A Ho substitutional on Ag in rhombohedral AgNO3 (space group R3c, no. 161) was studied in r2SCAN with HSE06 band edges (remark: further charges may be stable; 4f levels left out), where its transition level above valence band (+2/+1) equals 1.83 eV, its transition level below conduction band (+2/+1) equals 1.75 eV, its transition level above valence band (+1/0) equals 3.51 eV and its transition level below conduction band (+1/0) equals 0.07 eV. Within r²SCAN, the Y3Si5–Si(110) interface, with segregated As is found to have an interface energy of 0.77 J/m². monoclinic Pu2GaKCl8 (space group P2/m, no. 10) was studied in HSE06, where its theoretical band gap equals 2.82 eV. rhombohedral Mn3SrBr8 (space group R-3m, no. 166) was studied in r2SCAN+U+rVV10, where its mean Bader charge (Sr) equals 1.56 e, its mean Bader charge (Mn) equals 1.36 e and its mean Bader charge (Br) equals -0.70 e. Within WC, tetragonal ordered HfGe0.5Si0.5O4 (space group I-4, no. 82) (remark: doubtful: it includes the strain energy of another functional's geometry) is found to have a formation energy of -2.90 eV/atom. Pd6Zn2Bi (space group C2/m) was studied in r²SCAN, where its interband ε2 (3 eV) equals 10 and its interband ε2 (5 eV) equals 6.9. Holes in monoclinic LaSeO3F (space group P2_1/m, no. 11) was studied in r2SCAN + SOC, where its Seebeck coefficient at 300 K (doping 1e+18 per cm³) equals 641 μV/K, its Seebeck coefficient at 300 K (doping 1e+19 per cm³) equals 443 μV/K, its Seebeck coefficient at 300 K (doping 1e+20 per cm³) equals 249 μV/K and its Seebeck coefficient at 300 K (doping 1e+21 per cm³) equals 91 μV/K. Mg2Hg2RuO6 (space group C2/m) was studied in r2SCAN shifted to the HSE06 gap, where its theoretical onset above band gap equals 0.39 eV, its onset of direct absorption at 10 per μm equals 2.75 eV, its direct absorption at 589 nm equals 0.00 per μm and its efficiency of an ideal solar cell 0.5 μm thick by direct absorption equals 9.5 %. monoclinic PtPd4Ni (space group C2/m, no. 12) was studied in r2SCAN + SOC, where its orbital moments (spins along [203], Pt) equals 0.093 μB and its orbital moments (spins along b, Pt) equals 0.134 μB. Electrons in orthorhombic ordered MgSe0.75S0.25 (space group Pmn2_1, no. 31) was studied in HSE06 + SOC, where its Seebeck coefficient at 600 K (doping 1e+18 per cm³) equals -391 μV/K, its Seebeck coefficient at 600 K (doping 1e+19 per cm³) equals -202 μV/K and its Seebeck coefficient at 600 K (doping 1e+20 per cm³) equals -65 μV/K. Within r²SCAN, tetragonal Cu2Mg2La (space group I4/mmm, no. 139) is found to have a mean Bader charge (La) of 1.41 e, a mean Bader charge (Mg) of 1.28 e and a mean Bader charge (Cu) of -1.98 e. orthorhombic SeO3 (space group Pnna, no. 52) was studied in PET-OMAD-S+D3(BJ) (machine-learned potential), where its volume equals 10.3 Å³/atom. When SeO3 (P-421c) is measured, the volume is 15.32 Å³/atom (diffraction). Within r²SCAN, Ag2ZrF7 (space group C2/c) is found to have a nearest neighbours (Zr–F) of 2.05 Å and a nearest neighbours (Ag–F) of 2.16 Å. trigonal TiF (space group P3m1, no. 156) was studied in r2SCAN+U+rVV10, where its electrons per atom (filled shells, Ti 3d) equals 2.6 and its electrons per atom (filled shells, F 2p) equals 5.6. Within r2SCAN + SOC, orthorhombic AlScSr2Se5 (space group Cmc2_1, no. 36) is found to have a undoped carriers of each sign (900 K) of 1.7e+15 per cm³. A Ge-on-N antisite defect in monoclinic GaBa2GeN (space group P2_1/m, no. 11) was studied in r2SCAN+rVV10 with HSE06 band edges, where its unpaired electrons (charge +1) equals 0.00, its unpaired electrons (charge 0) equals 1 and its unpaired electrons (charge -1) equals 0.00. Holes in monoclinic YO2H was studied in HSE06 + SOC, where its highest power factor over relaxation time (300 K) equals 9.0 ×10¹⁰ W/(m K² s), its highest power factor over relaxation time (600 K) equals 20 ×10¹⁰ W/(m K² s) and its highest power factor over relaxation time (900 K) equals 37 ×10¹⁰ W/(m K² s). Within PET-OMat-S (machine-learned potential), orthorhombic Ga4PdCa (space group Cmcm, no. 63) is found to have a volume of 19.2 Å³/atom. tetragonal PdYCa (space group I4mm, no. 107) was studied in r²SCAN, where its field gradient Vzz (Ca) equals -1.17 ×10²¹ V/m², its field gradient's asymmetry (Ca) equals 0.00, its quadrupole coupling size (Ca) equals 1.15 MHz, its highest NQR line (Ca) equals 0.247 MHz, its field gradient Vzz (Y) equals 2.61 ×10²¹ V/m² and its field gradient's asymmetry (Y) equals 0.00. Within r2SCAN+rVV10, a neutral Se vacancy in Na2Se2 (space group P63/mmc) (Se-rich) is found to have a unrelaxed formation energy of 1.19 eV and a change of net moment of 0.0 μB. A Pt substitutional on Ag in tetragonal In6AgBa (space group P4/mmm, no. 123) (substitution level 1/4) was studied in r²SCAN, where its density of states within about 0.4 eV of the Fermi level equals 0.327 states/eV per atom. rhombohedral V2NiF12 (space group R-3, no. 148) was studied in r2SCAN+U+rVV10, where its exfoliation energy equals 14.7 meV/Å² and its exfoliation energy without the dispersion term equals 3.5 meV/Å². A neutral N interstitial defect in cubic In7Te (space group Fm-3m, no. 225) (32-atom supercell, Te-rich conditions) was studied in PET-MAD-S 1.6 (machine-learned potential), where its formation energy equals 1.30 eV. Within r²SCAN, amorphous CoFeY (atomic ratio Co:Fe:Y = 59:28:13) (remark: a learned potential made the glass) is found to have a density of 7.54 g/cm³. Within r2SCAN+rVV10, vacancy-ordered double perovskite Cs2TeBr6 is found to have a field gradient Vzz (Cs) of 0.00 ×10²¹ V/m², a field gradient Vzz (Te) of 0.00 ×10²¹ V/m², a field gradient Vzz (Br) of 36.8 ×10²¹ V/m², a field gradient's asymmetry (Br) of 0.00, a quadrupole coupling size (Br) of 275 MHz and a highest NQR line (Br) of 137 MHz. Within r2SCAN+rVV10, triclinic C15H15Br2NO4 (space group P-1, no. 2) is found to have a nearest neighbours (C–H) of 1.07 Å, a nearest neighbours (C–O) of 1.21 Å, a nearest neighbours (C–C) of 1.37 Å, a nearest neighbours (C–N) of 1.38 Å and a nearest neighbours (C–Br) of 1.89 Å. Within r2SCAN+U, rhombohedral Fe2LaSrO6 (space group R32, no. 155) is found to have a magnetisation of 0.89 T and a spin polarisation at Fermi level of 100 %. monoclinic Bi3InRb6 (space group P2_1/m, no. 11) was studied in r2SCAN+rVV10, where its field gradient Vzz (In) equals 21.3 ×10²¹ V/m², its field gradient's asymmetry (In) equals 0.20, its quadrupole coupling size (In) equals 397 MHz and its highest NQR line (In) equals 65.9 MHz. A N substitutional on O in monoclinic AgBO2 (space group Cc, no. 9) (on the 4a site, fractional coordinates 0.08, 0.04, 0.29) was studied in r2SCAN with HSE06 band edges (remark: further charges may be stable), where its zero phonon line (electron capture at charge 0) equals 1.54 eV, its relaxation energy (electron capture at charge 0) equals 0.61 eV, its mean phonon energy (electron capture at charge 0) equals 78 meV, its classical barrier to nonradiative capture (electron capture at charge 0) equals 0.36 eV, its emission peak if radiative (electron capture at charge 0) equals 0.93 eV and its emission width at 300 K (electron capture at charge 0) equals 0.54 eV. RbKCdF4 (space group I4mm) was studied in r²SCAN, where its electrons per atom (filled shells, F 2p) equals 5.8 and its band centre from the valence band top (filled shells, F 2p) equals -1.73 eV. quartz-type BAsO4 (space group P3121) was studied in r²SCAN (remark: signs depend on the cell's orientation), where its ions' part of the Pockels coefficient (r11) equals -0.06 pm/V and its ions' part of the Pockels coefficient (r41) equals -0.22 pm/V. Within r²SCAN, the complex formed by a C substitutional on N and a N monovacancy in GaN is found to have a metastable transition level above valence band (+2/+1) of 0.36 eV and a metastable transition level above valence band (+1/0) of 0.30 eV.